Pu3Pd4 (R-3, hexagonal axes, Z = 6, diffraction) | measured | volume of the conventional unit cell 885.8 Å³, or 21.09 Å³ per atom
BeP2H4O4 (P41212, 44 atoms per cell, 293 K, diffraction) | measured | volume of the conventional unit cell 503.6 Å³, or 11.45 Å³ per atom
SeBr (Aea2, Z = 8, diffraction) | measured | volume of the conventional unit cell 503.7 Å³, or 31.48 Å³ per atom
C4H4BN5 (I41/a, Z = 4, 293 K, diffraction) | measured | volume of the conventional unit cell 750 Å³, or 13.39 Å³ per atom